r²SCAN run on sodium gallium chloride Na₄GaCl₅ in C2/m, No. 12, ε_biax = +1% in the (001) plane finished: volume = 23 Å^3/atom
r²SCAN run on Hf-Zr-Mo-Cu compound HfZrMoCu in F-43m, No. 216 finished: volume = 18 Å^3/atom
r2SCAN+rVV10 run on Tl₂Ge₂S₅ in C2/c, No. 15 finished: volume = 26 Å^3/atom; vs experiment: volume = 26.24 Å³/atom (diffraction)
PET-OMat-S (machine-learned potential) run on AlIn₃As₃P in P4/mmm, No. 123 finished: volume = 22 Å^3/atom
r²SCAN run on SiSnGe₂O₈ in Imm2, No. 44 finished: volume = 10 Å^3/atom
r²SCAN run on Pt-Cu-Be compound PtCuBe₄ in F-43m, No. 216 finished: volume = 9 Å^3/atom
PET-OMat-S (machine-learned potential) run on Ga₃InP₂Sb₂ in Cmm2, No. 35 finished: volume = 27 Å^3/atom
GGA-PBEsol run on tantalum oxide Ta₃O₈ in Pmma, No. 51, uniaxial [010] strain of +1.5% finished: volume = 14 Å^3/atom; vs experiment: unstrained Ta3O8 (Pmma): volume = 13.02 Å³/atom (diffraction)